- monoclinic NaP4N7 (No. 15): r2SCAN meta-GGA D_calc 3.08 g/cm3, energy above the lowest-energy combination of other phases -33 meV/atom, E_coh per atom 4.62 eV/atom
- Sr2MgAu4Ge3 (P-4m2): r2SCAN meta-GGA imaginary part of the interband dielectric function at 0.5 eV 65, imaginary part of the interband dielectric function at 0.75 eV 34, imaginary part of the interband dielectric function at 1 eV 19, imaginary part of the interband dielectric function at 1.25 eV 16, imaginary part of the interband dielectric function at 1.5 eV 14, imaginary part of the interband dielectric function at 2 eV 15
- monoclinic Ti6C5S (No. 12), P = 6 GPa: DFT (PBEsol) average volume per atom 10.4 Å^3/atom
- orthorhombic VTaO5 (No. 62), neutral vanadium-site vacancy, under vanadium-rich conditions: r2SCAN meta-GGA formation energy of the unrelaxed defect 17.81 eV, ΔM_tot 1 Bohr magnetons
- tetragonal AlMg2AgS4 (No. 121), free carriers (electrons): HSE06 + spin-orbit coupling Seebeck coefficient α for a doping density of 1e+18/cm³ at 600 K -410 μV/K, Seebeck coefficient α for a doping density of 1e+19/cm³ at 600 K -219 μV/K, Seebeck coefficient α for a doping density of 1e+20/cm³ at 600 K -74 μV/K
- orthorhombic AlCuTi (No. 63): r2SCAN meta-GGA average QTAIM charge of Ti 1.01 e, average QTAIM charge of Cu -1.29 e, average QTAIM charge of Al 0.27 e
- orthorhombic SbAsSe3 (No. 62): r2SCAN and r2SCAN+rVV10 high-frequency relative permittivity 18.0, ionic dielectric constant 70.3, refractive index n 4.24, birefringence 1.061, electronic zero-frequency reflectivity R(0) 0.383, electronic polarizability 26.2 Å³ per formula unit
- sulvanite-type VCu3Te4, for T = 600 K: r2SCAN+rVV10 κph 3.1 W/m-K, phonon thermal conductivity of the isotopically pure crystal 3.1 W/m-K, κ_lat (grain size 100 nm) 1.8 W/m-K, thermal diffusivity due to phonons 1.9 mm²/s, CV 1.64 MJ/(m³ K), mode-heat-capacity-weighted average anharmonic linewidth as a percentage of frequency 2.4
- monoclinic WTaTe4 (No. 8): r2SCAN+rVV10 volume-specific absorption cross-section σ_abs/V of a small sphere in H₂O (400–700 nm) 9.8 μm²/μm³, volume-specific absorption cross-section σ_abs/V of a small sphere in H₂O (700–1350 nm) 6.4 μm²/μm³
- rhombohedral RhFrF6 (No. 148): r2SCAN meta-GGA formation energy -2.07 eV/atom
- orthorhombic AgSbSe (No. 62): DFT (PBEsol) bulk modulus K 45 GPa
- monoclinic Ta2TiMg2O8 (No. 15): r2SCAN+U average volume per atom 11.4 Å^3/atom
- orthorhombic InLaBa2S5 (No. 36), for T = 600 K: r2SCAN+rVV10 lattice contribution to the thermal conductivity parallel to a 1.2 W/m-K, lattice thermal conductivity along the b axis 0.45 W/m-K, lattice thermal conductivity κl in the c direction 0.56 W/m-K
- rhombohedral CaBa2SbO6 (No. 148): HSE06 hybrid DFT largest absolute integrated magnetization in any O atomic sphere 0.17 Bohr magnetons
- hexagonal CuZr6Sb2 (No. 189): r2SCAN meta-GGA g(EF) 0.77 per eV per atom
- monoclinic ZrPbSr2O6 (No. 14): r2SCAN meta-GGA average volume per atom 14.3 Å^3/atom
- orthorhombic V2O5 (No. 51): r2SCAN meta-GGA average volume per atom 11.3 Å^3/atom [experiment: V2O5 (Pmmn): volume = 12.91 Å³/atom (diffraction)]
- monoclinic CoZr2Si (No. 11): r2SCAN meta-GGA g(EF) 0.87 per eV per atom
- Ag6GeSO8 (I41/amd): DFT (PBEsol) computed bandgap 0.00 eV
- tetragonal Pd3MnBa2Sb4 (No. 115), (112) slab, outermost layer PdSb, subsurface Ba2MnPdSb2: r2SCAN+rVV10 vacuum work function 3.85 eV
- CsRb2F3 (Immm): r2SCAN meta-GGA average QTAIM charge of Cs 0.89 e, average QTAIM charge of Rb 0.88 e, average QTAIM charge of F -0.89 e
- monoclinic Ca3Fr2I8 (No. 12): r2SCAN+rVV10 average Bader volume per Fr atom 45.4 Å3, average Bader volume per Ca atom 14.7 Å3, average Bader volume per I atom 56.3 Å3
- orthorhombic Ag4Sr3Ba3 (No. 38): r2SCAN meta-GGA bulk modulus K 22 GPa
- ErMn2O5 (Pbam): r2SCAN+U shifted to the HSE06 gap refractive index along the a axis at 589 nm 2.25, refractive index nb at 589 nm 2.38, RI at 589 nm (along c) 2.43
- Al(001) on MoSi-ended Mo3Si(001) (A15 structure): r2SCAN+rVV10 (remark: this method failed its lab check) ideal work of separation (W_sep) 2.80 J/m2, interfacial work of adhesion (bounded above by 2γ of the metal) 2.39 J/m2, contact angle 0 deg
- Ca4Rh7Sn6 (Im-3m): r2SCAN meta-GGA imaginary part of the interband dielectric function at 3 eV 10, imaginary part of the interband dielectric function at 5 eV 5.9
- trigonal Sn2HfSe6 (No. 164): r2SCAN+D3(BJ) lowest Γ-point phonon frequency excluding acoustic modes (imaginary reported as negative) 16.97 1/cm
- tetragonal Sn3PdBa (No. 107), neutral Pd self-interstitial, pure-element reservoirs, 25-atom supercell: r2SCAN meta-GGA formation enthalpy -0.10 eV
- monoclinic Sn2(OH)2Cl6·5H2O (No. 15): r2SCAN+rVV10 convex hull distance ΔE_hull 6 meV/atom, E_coh per atom 3.52 eV/atom, D_calc 2.61 g/cm3, SOC-corrected formation energy -1.189 eV/atom
- tetragonal PdNiLiF6 (No. 102): r2SCAN+U Curie-Weiss temperature θCW -39 K
- tetragonal Li3PSe4 (No. 121): optPBE-vdW formation energy -0.80 eV/atom
- monoclinic HgCu2GeSe2S2 (No. 5), Hg-site vacancy, under the most favorable growth conditions for the defect: r2SCAN with HSE06 band edges defect formation energy of the 0 charge state for EF at the valence band edge 1.91 eV, defect formation energy of the -1 charge state for EF at the valence band edge 1.93 eV, defect formation energy of the -2 charge state for EF at the valence band edge 2.02 eV